Cs3LiS2 (space group P21/m, No. 11) was studied in DFT-r2SCAN, where its density equals 3.68 g/cm^3, its E_compound − E_competing phases equals 37 meV/atom and its energy of cohesion equals 2.86 eV per atom. Within TPSS, zinc-blende aluminum phosphide is found to have an effective mass of electrons of 0.32 m_0. Ta2MoS6 (space group P3m1, No. 156) was studied in DFT-r2SCAN, where its hyperbolic bandwidth equals 0.40 eV, its chroma equals 8, its a* equals 0.00, its colour coordinate b* equals -8, its smallest principal plasma frequency ħω_p equals 0.15 eV and its integrated solar absorptance A_sol of an optically flat surface equals 65 %. calcite-type cadmium carbonate was studied in DFT-PBEsol, where its effective mass of electrons equals 0.58 m_0. CsPd6B2 (space group P-31m) was studied in DFT-r2SCAN, where its transport spin polarisation P_t (negative for minority spin) equals 0.0 %, its smallest principal plasma frequency equals 2.07 eV, its max. eigenvalue of the ω_p tensor equals 5.75 eV, its ρλ equals 17.1 10⁻¹⁶ Ω m², its ρλ along the best axis equals 12.2 10⁻¹⁶ Ω m² and its resistivity times electron mean free path along the axis where the product is largest equals 83.0 10⁻¹⁶ Ω m². ScCuS2 (space group P3m1, No. 156) ([0001] axis strained uniaxially by +1.6%) was studied in GW (G0W0@PBE), where its theoretical smallest direct gap equals 2.526 eV. Experimentally, unstrained ScCuS2 (P3m1) has a smallest direct gap of 2.3 eV (optical absorption). tin telluride (space group R-3m, No. 166) was studied in DFT-r2SCAN, where its net spin moment equals 0.0 Bohr magnetons per atom. CsRbSi2 (space group C2/c, No. 15) was studied in DFT-r2SCAN, where its formation energy equals -0.1 eV per atom. Within PET-OMAD-S (machine-learned potential), hexagonal Na3Sb (space group P63/mmc) is found to have a volume of 29 Å³ per atom. Experiment gives it a volume of 29.48 Å³/atom (diffraction). An atomically thin sheet of tin monoxide (uniaxially strained by +1% along a shortest lattice vector, transverse dimensions unchanged) was studied in DFT-r2SCAN, where its theoretical bandgap equals 3.4 eV. Within DFT-r2SCAN, Zr2Re6Pt (space group Immm, No. 71) is found to have a density of 16.99 g/cm^3, an E_compound − E_competing phases of 373 meV/atom, an energy of cohesion of 6.99 eV per atom and an electronic DOS g(E_F) of 0.48 per eV per atom. antifluorite sodium oxide ([001] axis strained uniaxially by -2%) was studied in optB88-vdW, where its strain energy equals 1.921 meV/atom and its applied uniaxial stress (σ > 0 for tension) equals -2.067 GPa. Within PET-OMAD-S (machine-learned potential), fluorite-type titanium hydride is found to have a minimum optical phonon frequency ω_min at the Γ point (imaginary modes negative) of 1183 cm⁻¹. VAsP (space group C2/m, No. 12) was studied in DFT-r2SCAN, where its density equals 5.80 g/cm^3, its E_compound − E_competing phases equals 107 meV/atom, its energy of cohesion equals 4.15 eV per atom and its electronic DOS g(E_F) equals 0.11 per eV per atom. ScUO4 (space group P4/mmm, No. 123) was studied in DFT-r2SCAN, where its equilibrium crystal shape (ECS) elongation equals 1.07, its flatness of the Wulff construction equals 1, its proportion of the equilibrium particle surface occupied by the dominant facet type equals 79 %, its ⟨γ⟩_Wulff equals 0.78 J m⁻², its ΔE_f (5 nm particle) equals -3.566 eV per atom and its Wadell sphericity of the Wulff polyhedron equals 0.87. half-Heusler ZrPtSn was studied in PET-OMAD, quasi-harmonic to first order (on a structure that the potential relaxed and DFT didn't), where its α_L (directional avg., 300 K, ML potential) equals 8.0 ppm/K, its average coefficient of linear thermal expansion between 300 and 1000 K from a machine-learned interatomic potential equals 8.3 ppm/K, its average Grüneisen parameter at 300 K from a machine-learning potential equals 1.73, its MLIP-predicted coefficient of thermal expansion α_a at 300 K equals 8.0 ppm/K, its linear thermal expansivity parallel to b at T = 300 K (machine-learned force field) equals 8.0 ppm/K and its axial thermal expansivity (1/c)(dc/dT) at 300 K from an ML potential equals 8.0 ppm/K. Within DFT-PBEsol, hcp magnesium is found to have an electronic DOS in a window of about ±0.2 eV centered on the Fermi energy of 0.377 states/eV per atom, a ⟨v_F⟩ of 9.948 10⁵ m/s, a G_H of 19.80 GPa, a Young's modulus (Voigt–Reuss–Hill average) of 50.51 GPa, an elastic modulus C11 of 64.79 GPa and an elastic modulus C12 of 26.93 GPa. Measurements on it find a shear modulus of 17 GPa (hcp), a Young's modulus of 44.7 GPa (isotropic), a C11 of 59.7 GPa (experimental value quoted from the AIP Handbook) and a C12 of 25.7 GPa (single crystal). Within DFT-PBEsol, Mo2NbCN2 (space group P3m1) is found to have an electronic DOS in a window of about ±0.2 eV centered on the Fermi energy of 0.321 states/eV per atom, a G_H of 215.6 GPa, a Young's modulus (Voigt–Reuss–Hill average) of 538.6 GPa, an elastic modulus C11 of 629.9 GPa, an elastic modulus C12 of 184.8 GPa and an elastic modulus C13 of 210.7 GPa. Within DFT-PBEsol, GaAl2As2Sb (space group I-4m2) is found to have a minimum optical phonon frequency ω_min at the Γ point (imaginary modes negative) of 64.07 cm⁻¹. SnS grown at 450 °C (anion share 1) with Na at a doping level of 10^19.63 cm⁻³ was studied in VASP (PBEsol with hybrid band edges), where its decimal logarithm of the hole number density per cubic centimetre equals 19.64, its common logarithm of the compensating charge per cubic centimetre equals 13.42 and its μ − μ_sat equals -0.171 eV. Within DFT-r2SCAN, CrTiSe2 (space group P-3m1, No. 164) is found to have a density of 5.83 g/cm^3 and an energy of cohesion of 4.26 eV per atom. PdSn2 (space group Cmce, No. 64) was studied in DFT-r2SCAN, where its net spin moment equals 0.0 Bohr magnetons per atom. Zn4Sb2S7 (space group Cm, No. 8) was studied in DFT-HSE06, where its theoretical bandgap equals 2.2 eV. Within DFT-r2SCAN, La3TlC (space group Pm-3m, No. 221) is found to have a density of 7.29 g/cm^3, an energy of cohesion of 4.72 eV per atom and an electronic DOS g(E_F) of 0.55 per eV per atom. RbKLaTaO5 (space group P4/nmm, No. 129) was studied in DFT-r2SCAN, where its theoretical minimum direct band gap equals 4.31 eV. Within DFT-r2SCAN, Mg2RhPt (space group Fm-3m) is found to have a net spin moment of 0.0 Bohr magnetons per atom. Within PBEsol, at 300 K with vibrations, YIr2P2 (space group P-3m1) is found to have a PBEsol volume at 300 K including vibrational effects of 17.03 Å³ per atom. Mn7SiO12 (space group P42/nmc) was studied in DFT-HSE06, where its formation energy equals -2.1 eV per atom. Experiment gives Mn7SiO12 (braunite, I41/acd) a formation enthalpy of -4260 kJ/mol (298.15 K). RbCaSb (space group P4/nmm, No. 129) was studied in SCAN, where its theoretical smallest direct gap equals 2.172 eV. NaLi3SiS4 (space group Aea2, No. 41) was studied in r2SCANh, where its formation energy equals -1.3 eV per atom. CrCoB (space group Pnma, No. 62) was studied in DFT-r2SCAN, where its formation energy equals -0.2 eV per atom. tetragonal magnesium fluoride (under an applied pressure of 9 GPa) was studied in DFT-PBEsol, where its cell parameter a equals 4.502 Å, its c equals 2.992 Å, its density equals 3.413 g/cm^3, its mean nearest-neighbour distance equals 1.924 Å, its shortest Mg–neighbor distance in the first coordination shell equals 1.924 Å and its longest Mg bond length in the first coordination shell equals 1.955 Å. Experimentally, MgF2 (rutile, P42/mnm) at ambient pressure has a = 4.62, c = 3.05 Å. Experimentally, MgF2 (tetragonal, P42/mnm) at ambient pressure has a density of 3.177 g/cm³ (single crystal, 298 K).